Simulation summary

| formula | space group | system | method | remark | result | measured |
|---|---|---|---|---|---|---|
| MgAlON | Pca21 | (110) facet, terminated by AlN over MgO, from the bulk band edges | hybrid DFT (HSE06) | - | surface electron affinity χ 1.77 eV | - |
| silver tin vanadium oxide (AgSnVO5) | C2/c | (11-2) facet, terminated by O over O and AgVO, from the bulk band edges | hybrid DFT (HSE06) | - | surface electron affinity χ 5.55 eV | - |
| strontium gallium sulfide | Fddd | (010) facet, terminated by S over 2 Sr, from the bulk band edges | hybrid DFT (HSE06) | - | surface electron affinity χ 1.73 eV | - |
| AsP3 | - | Se_As in a sheet, 1 of 12 replaced | DFT (r2SCAN) | doubtful | electron affinity χ 4.50 eV | - |
| potassium mercury telluride (K2HgTe2) | C2/m | (001) facet, t_film = 8.4 Å | hybrid DFT (HSE06) | - | surface electron affinity χ 1.87 eV | - |
| NbVO5 | P4/nmm | (102) surface, ending in O (out of VO3) over O, half a plane of O, Nb, VO3, O, VO2 (out of VO3) and Nb, from the bulk band edges | hybrid DFT (HSE06) | - | surface electron affinity χ 6.53 eV | - |
| Gd5Y3O12 | I212121 | (101) surface, ending in GdO2 over O, from the bulk band edges | hybrid DFT (HSE06) | - | surface electron affinity χ 0.52 eV | - |
| perovskite zinc metagermanate | Pnma | (001) facet, t_film = 5.0 Å | HSEsol | - | surface electron affinity χ 4.41 eV | - |
| Ag2Ga2Se3S | C2 | (001) surface, ending in Ag over Se, from the bulk band edges | hybrid DFT (HSE06) | - | surface electron affinity χ 4.27 eV | - |
| bismuth ruthenium oxide (BiRuO4) | C2/c | (301) facet, terminated by BiRuO4 over BiRuO4, from the bulk band edges | DFT (r2SCAN) | - | surface electron affinity χ 5.73 eV | - |
| palladium vanadium sulfide (Pd3V2S8) | P-3m1 | two-dimensional crystal, 3-layer slab | r²SCAN+D3(BJ) | - | surface electron affinity χ 5.49 eV | - |
| BiCuPtS3 | P212121 | (010) surface, ending in BiCuPtS3 over BiCuPtS3, from the bulk band edges | DFT (r2SCAN) | - | surface electron affinity χ 4.57 eV | - |
| Ag3In2(PO4)3 | C2/c | (100) facet, terminated by O over O and Ag3P, from the bulk band edges | DFT (r2SCAN) | - | surface electron affinity χ 4.41 eV | - |
| B-type aluminium metaphosphate | - | (011) facet, terminated by AlO3 over P, from the bulk band edges | hybrid DFT (HSE06) | - | surface electron affinity χ 1.55 eV | - |
| molybdenum(IV) telluride | P63mc | two-dimensional crystal, 3-layer slab | hybrid DFT (HSE06) | - | surface electron affinity χ 3.72 eV | MoTe2 (P63/mmc): surface electron affinity = 4.14 eV (film, 5.6 nm, UPS valence edge combined with the Tauc gap) |
| calcium zinc oxide (CaZnO2) | Pna21 | (100) facet, terminated by CaO over Zn, from the bulk band edges | DFT (r2SCAN) | - | surface electron affinity χ 1.93 eV | - |
| FeSi-type osmium monosilicide | - | (110) facet, terminated by Si over OsSi, from the bulk band edges | hybrid DFT (HSE06) | - | surface electron affinity χ 4.34 eV | - |
| Zr2Pt2GaBi | I-42d | (101) surface, ending in half a plane of Pt over ZrBi, from the bulk band edges | hybrid DFT (HSE06) | - | surface electron affinity χ 3.14 eV | - |
| Ag2HgGeTe2S2 | C2 | (001) facet, terminated by a half layer of Hg over Te, from the bulk band edges | r²SCAN+rVV10 | - | surface electron affinity χ 4.76 eV | - |
| indium aluminum arsenide (In2AlAs3) | Imm2 | (010) facet, t_film = 18.9 Å | LAK | - | surface electron affinity χ 3.81 eV | - |
| lithium bisulfate | P21/c | (011) facet, terminated by HO over O, from the bulk band edges | r²SCAN+rVV10 | - | surface electron affinity χ 1.29 eV | - |
| Pd2OCl2 | I41/amd | (101) surface, ending in Cl over Pd, from the bulk band edges | hybrid DFT (HSE06) | - | surface electron affinity χ 4.82 eV | - |
| ordered SiSe0.5S1.5 | Cm | (40-1) facet, terminated by S over Se, from the bulk band edges | r²SCAN+rVV10 | - | surface electron affinity χ 3.43 eV | - |
| iron mononitride | F-43m | (111) facet, terminated by N over Fe, from the bulk band edges | DFT (r2SCAN) | - | surface electron affinity χ 5.97 eV | - |